First-principles data

Sc3GaO6 (space group Ia-3) by PBEsol → shear modulus 78 GPa, Young's modulus 204 GPa
Pb2Nb2O3(SeO3)4 (space group No. 15) by r2SCAN → electron density of states mass 10 m_e, effective density of conduction states at 300 K 8.2e+20 per cm³, distance to the next conduction band 0.00 eV, hole mass 5.9 m_e, hole density of states mass 9.1 m_e, effective density of valence states at 300 K 6.8e+20 per cm³
CaLaPt10Sb2 (space group No. 148) by r2SCAN → field gradient Vzz (Ca) 0.24 ×10²¹ V/m², field gradient's asymmetry (Ca) 0.00, quadrupole coupling size (Ca) 0.241 MHz, highest NQR line (Ca) 0.052 MHz, field gradient Vzz (La) 8.98 ×10²¹ V/m², field gradient's asymmetry (La) 0.00
CmIBr2 (space group C2/m) by r2SCAN+rVV10 → net moment 0.00 μB per formula unit
CeMn2Ge4O12 (space group No. 125) by HSE06 → calculated least direct gap 1.75 eV
příbramite (copper antimony diselenide) (space group No. 62), Sb_Se, Wyckoff position 4c at (0.12, 0.25, 0.32), growth conditions giving the defect its lowest formation energy by r2SCAN+rVV10 with HSE06 band edges → formation energy with Fermi level at valence band top (charge 0) 1.12 eV, formation energy with Fermi level at valence band top (charge -1) 1.22 eV
Co2Ir (space group No. 71) by r2SCAN → site moments (Co) 2.10 μB, site moments (Ir) 0.87 μB
C30H40N2O2S4 (space group No. 2) by r2SCAN+rVV10 → electron mass (along b) 0.75 m_e, electron mass (at 15° from the normal to the bc plane) 12 m_e
NbFe8Al3 (space group No. 156), Pb_Al (next to 3 Al, 12 Fe and 1 Nb), 1 out of 9 by r2SCAN → lattice constant a 4.843 Å, lattice constant c 7.818 Å, mean distance from the doped site to its 16 nearest neighbours 2.911 Å, change in volume per atom 2.353 %
RuSe2 (ruthenium diselenide) (space group No. 12) by r2SCAN+D3(BJ) → volume 20.2 Å³/atom; vs measured: RuSe2 (Pa-3): volume = 17.41 Å³/atom (diffraction)
amorphous Ge31As12Te47Se10 by r2SCAN+rVV10 (remark: a learned potential made the glass) → density 5.167 g/cm³, Young's modulus 22.326 GPa, mean coordination 2.743, mean bond length 2.597 Å, formation energy 0.025 eV/atom
LaZnPO (space group No. 129) by r2SCAN → energy of formation -2.09 eV/atom
MnAsS (space group No. 14) by r2SCAN → nearest neighbours (As–S) 2.29 Å, nearest neighbours (Mn–S) 2.45 Å
Ga2TeSe (space group No. 166) by PBEsol → phonon-limited resistivity at 300 K 19.2 μΩ cm
CAs2O5 (space group No. 1) by HSE06 → calculated band gap 5.36 eV
MgCu2TiTe4 (space group No. 121) by r2SCAN → density 5.127 g/cm³, mean distance to the nearest neighbour 2.625 Å, lattice constant a 6.159 Å, lattice constant c 12.12 Å, mean distance from the Ti site to its 4 nearest neighbours 2.634 Å
BaTiS3 (space group Pnma) by r2SCAN shifted to the HSE06 gap → calculated onset above band gap 0.13 eV, onset of direct absorption at 10 per μm 1.18 eV, direct absorption at 589 nm 30 per μm, efficiency of an ideal solar cell 0.5 μm thick by direct absorption 20.9 %
In2TaCl6 (space group No. 139) by r2SCAN+rVV10 → electron density of states mass 3.2 m_e, effective density of conduction states at 300 K 1.4e+20 per cm³, distance to the next conduction band of its spin 0.00 eV, hole mass 2.1 m_e, hole density of states mass 3.4 m_e, effective density of valence states at 300 K 1.6e+20 per cm³
enargite-type copper thiophosphate by r2SCAN with spin–orbit coupling → r2SCAN gap with the coupling 1.38 eV
NaCl-type magnesium selenide by r2SCAN → mean lattice thermal conductivity at 300 K 11.66 W/(m K), mean lattice thermal conductivity at 300 K with a single isotope of each element 12.05 W/(m K)
Mg2TiO3(SeO3) (space group No. 148), NM calculation by r2SCAN+rVV10 → density 3.89 g/cm³, cohesive energy 5.37 eV/atom
La2CuSe (space group No. 63) by r2SCAN+rVV10 → states at the Fermi level per eV per atom of its element (La 5d) 1.12, states at the Fermi level per eV per atom of its element (La 4f) 0.15, states at the Fermi level per eV per atom of its element (Cu 3d) 0.091, states at the Fermi level per eV per atom of its element (Se 4p) 0.10
Ti5Rh3 (space group No. 193), neutral v_Rh, Ti-rich limit, 32-atom supercell by r2SCAN → defect formation energy 1.60 eV
Sc2Fe3Ge4 (space group Fmmm) by r2SCAN → shear modulus 70.8 GPa, Young's modulus 173 GPa, Poisson ratio 0.22, density 6.52 g/cm³, hydrostatic bulk modulus 104 GPa, universal anisotropy index 0.16